Q: What does a learned potential, harmonic, on a structure that the potential relaxed and DFT didn't give for CsLaMgTe₃ [Cmcm] (element: Cs)?
A: The ratio of the lowest phonon gap's upper edge to its lower (1 if there is no gap) by a learned potential is 1.34, the zero-point energy by a learned potential is 20.1 meV per atom, the vibrational entropy at 298 K by a learned potential is 280.8 J/(mol K) and the mean frequency of Cs's vibrations by a learned potential is 50 cm⁻¹.

Q: What does PET-OMAD-S (machine-learned potential) give for RuAl2 [Fddd]?
A: The lowest optical phonon at the zone centre (negative if imaginary) is 124.2 cm⁻¹, the mean linear thermal expansion coefficient at 300 K is 8.499 10⁻⁶/K, the mean Grüneisen parameter at 300 K is 1.607, the heat capacity at constant pressure at 300 K is 65.49 J/(mol K) and the entropy at 298.15 K is 66.99 J/(mol K).
Measurements on it find a heat capacity of 62.01 J/(mol K) (orthorhombic TiSi2 type, ceramic, 300 K, laser flash).

Q: What does PET-OMAD-S (machine-learned potential) give for GaInBP₃ [P3m1]?
A: The entropy at 298.15 K is 149.40 J/(mol K).

Task: estimate the PET-OMAD-S (machine-learned potential) result for B3 BeTe.
Answer: mean linear thermal expansion coefficient at 300 K 6.987 10⁻⁶/K, mean Grüneisen parameter at 300 K 0.794, heat capacity at constant pressure at 300 K 41.26 J/(mol K) and entropy at 298.15 K 53.12 J/(mol K)
In experiments on it, the linear thermal expansion coefficient is 7.66 10⁻⁶/K (zinc blende, 300 K).